First-principles data

| crystal | space group | case | method | remark | result | measured |
|---|---|---|---|---|---|---|
| CsLuS2 | P63/mmc | - | DD-RSH-CAM | - | calculated band gap 3.69 eV | - |
| KZnF3 (110)/ScAl3N4 (010) [wurtzite (11-20)] | - | - | r2SCAN+rVV10 with HSE06 band edges | - | hole barrier from KZnF3 into ScAl3N4 -2.27 eV; electron barrier from ScAl3N4 into KZnF3 -0.933 eV | - |
| InPS3 | Cmc21 | - | HSE06+D3(BJ) | - | lowest optical-branch frequency at the BZ center (negative for an imaginary mode) -164.4 cm-1 | - |
| monoclinic W2AcTlO8 | C2/c | - | r2SCAN meta-GGA | - | electron effective mass m_e* at 9° from the (001) normal 1.2 m₀; m_e* (9° from [100]) 2.0 m₀; electron effective mass along b 2.5 m₀ | - |
| tetragonal Zr2N | I4_1/amd | +3% (001) biaxial strain | mBEEF | - | atomic volume 16.8 Å³ per atom | - |
| orthorhombic KN3H8 | C222_1 | - | r2SCAN and r2SCAN+rVV10 | - | wavenumber of the highest-lying longitudinal polar phonon 3475 cm-1 | - |
| trigonal La2H2TeS | P-3m1 | - | r2SCAN + spin-orbit coupling | - | spin-orbit-induced spin splitting in the valence band 0.00 meV; linear-in-k valence-band spin-splitting parameter 0.00 eV Å; conduction-band spin splitting Δ_c 0.00 meV; spin-splitting strength α in the conduction band 0.00 eV Å | - |
| monoclinic RuMnLiO6 | C2 | - | r2SCAN shifted to the HSE06 gap | - | refractive index at 589 nm approximately along c* 2.82; refractive index at 589 nm for light polarized at 43° to a 3.63; refractive index at 589 nm in a direction 43° from the b axis 4.22 | - |
| tetragonal Al3Zn5Sr2 | P-4m2 | - | r2SCAN meta-GGA | - | g(E_F) 0.43 per eV per atom | - |
| orthorhombic Ga2PtZr | Pnma | - | HSE12 | - | electronic DOS in a window of about ±0.4 eV centered on the Fermi energy 0.145 states/eV per atom | - |
| monoclinic CuPdTe2Se2 | P2/m | 1:1 superlattice | DFT (PBEsol) | - | atomic volume 21.1 Å³ per atom | - |
| hexagonal diamond Si | - | (10-10) plane strained biaxially by +3%, remaining dimensions unchanged | r2SCAN meta-GGA | - | E_strain 26.32 meV per atom; mean biaxial stress (tension positive) 6.551 GPa | - |
| cubic Pd3V | Pm-3m | - | HSE06 hybrid DFT | - | calculated band gap 0.00 eV | - |
| orthorhombic In5La6Sb | Immm | - | r2SCAN meta-GGA | - | enthalpy of formation -0.72 eV per atom | - |
| cubic InAgCaSr | F-43m | - | r2SCAN meta-GGA | - | lightness (L*) 72; colour parameter a* -8; CIE b* -8; chroma (C*_ab) 11 | - |
| monoclinic AlAuCsF6 | C2 | - | HSE06 hybrid DFT | - | lowest optical-branch frequency at the BZ center (negative for an imaginary mode) -54.34 cm-1 | - |
| Al2O3 with a crystalline Zr3Tc overlayer | - | - | r2SCAN meta-GGA | a learned potential made the glass | Φ_m,vac (separated metal slab) 3.340 eV; work of separation with slabs frozen at the interface geometry 3.554 J/m^2 | - |
| triclinic C16H12N2O8 | P-1 | chlorine substitutional on oxygen, Wyckoff 2i, at 0.31 0.17 0.72 in direct coordinates | r2SCAN+rVV10 with HSE06 band edges | - | zero-phonon transition energy for electron capture by the q = +1 defect 2.22 eV; Franck–Condon shift for electron capture at charge +1 0.25 eV; average vibrational quantum for electron capture by a centre of charge +1 113 meV; classical CC-diagram barrier to nonradiative electron trapping by a defect of charge +1 3.81 eV; peak photon energy emitted if electron capture by the +1 charge state is radiative 1.96 eV; FWHM at room temperature of the luminescence from electron capture by a centre of charge +1 0.40 eV | - |
| SrPtGe3 | Fmm2 | - | MACE-MPA-0 (machine-learned potential) | - | largest normal-mode wavenumber at the simulation cell's Brillouin-zone center 207.4 cm-1 | - |
| tetragonal Cd2BeSeTe2 | I-4m2 | (100) surface plane, t_film = 4.2 Å | r2SCAN meta-GGA | - | surface energy γ 0.27 J/m^2 | - |
| rhombohedral NaN3 | R-3m | - | MS2 | - | calculated E_g (direct) 4.857 eV | - |
| orthorhombic SnTe | Pnma | - | r2SCAN+rVV10 | - | energy above the convex hull 13 meV per atom; atomisation energy per atom 3.26 eV per atom; ρ 6.35 g cm⁻³; SOC-corrected formation energy -0.258 eV per atom | SnTe (Fm-3m): cohesive energy 568 kJ/mol (heats of formation); SnTe (cubic, Fm-3m): formation enthalpy -61 kJ/mol; SnTe (β, cubic, Fm-3m): density 6.445 g/cm³ |
| hexagonal InN | P-6m2 | - | DFT (PBEsol) | - | lowest optical-branch frequency at the BZ center (negative for an imaginary mode) 203.0 cm-1 | - |
| hexagonal Y10Ge3As3 | P-62m | - | r2SCAN meta-GGA | - | intensity reflection coefficient at 450 nm 41 %; intensity reflection coefficient at 550 nm 42 %; intensity reflection coefficient at 633 nm 45 %; intensity reflection coefficient at 650 nm 46 % | - |
| tetragonal CdAu3 | I4/mmm | - | r2SCAN meta-GGA | - | shortest Au–Au distance 2.92 angstrom; Au–Cd nearest-neighbor distance 2.92 angstrom | - |
| cubic InAlSc2 | Fm-3m | - | DFT (PBEsol) | - | atomic volume 20.2 Å³ per atom | - |
| orthorhombic Mo2WGe4Si2 | Fmm2 | (100) surface plane, t_film = 9.2 Å | r2SCAN meta-GGA | - | mean nearest-neighbour (NN) spacing 2.561 angstrom; film thickness (nucleus to nucleus) 7.248 angstrom; closest atom–atom distance 2.511 angstrom | - |
| minyulite (KAl2(PO4)2(OH)·4H2O) | - | - | r2SCAN meta-GGA | signs depend on the cell's orientation | d32 coefficient for second-harmonic generation 0.53 pm/V; d31 coefficient for second-harmonic generation 0.34 pm/V; d33 coefficient for second-harmonic generation -0.09 pm/V | - |
| rhombohedral RhKF6 | R-3 | - | DFT (PBEsol) | - | electronic DOS in a window of about ±0.2 eV centered on the Fermi energy 0.829 states/eV per atom; spin polarisation near the Fermi level -99.98 %; maximum local spin moment 1.161 μB | - |
| Dy2OS2 | Pnma | S on O's site, in the growth that favours it most | r2SCAN with HSE06 band edges | further charges may be stable | defect formation energy of the 0 charge state for E_F at the valence band edge 1.80 eV | - |
| orthorhombic Zn5CuSc6 | Cmmm | - | r2SCAN meta-GGA | - | bulk modulus 84 GPa | - |
| rhombohedral LuNaS2 | R-3m | +3% (0001) biaxial strain | r2SCAN meta-GGA | - | lattice parameter along the a axis 4.002 angstrom; lattice parameter c 19.45 angstrom; ρ 4.841 g cm⁻³; mean nearest-neighbour (NN) spacing 2.774 angstrom; shortest S nearest-neighbour distance 2.722 angstrom; maximum distance from S to its first-shell neighbors 2.930 angstrom | unstrained LuNaS2 (R-3m): a = 3.887, c = 19.706 Å (diffraction) |